crystal; space group; case; expt.; theory; volume per atom [Å³ per atom]
Ba2CrRuO6; P63mc; -; -; r2SCAN; 13.2
Li2PtO2; Immm; -; -; r2SCAN; 10.4
Rh₆MgSr₄Sb₆; Im3̄m, #229; -; -; r2SCAN; 22.4
Pd₂BaP₂; I4/mmm, #139; -; -; LDA; 18.0
Hf₂CdSrO₆; R3, #146; -; -; r²SCAN+rVV10; 13.8
zinc selenide (ZnSe); -; -1.6% uniaxial strain along [001]; unstrained ZnSe (F-43m): volume 22.76 Å³/atom (diffraction); PBEsol; 22.2
hcp scandium; P6₃/mmc, #194; -; volume 25.00 Å³/atom (diffraction); PBE; 24.7
half-Heusler BiNiLu; F4̄3m, #216; -; -; r²SCAN+rVV10; 21.1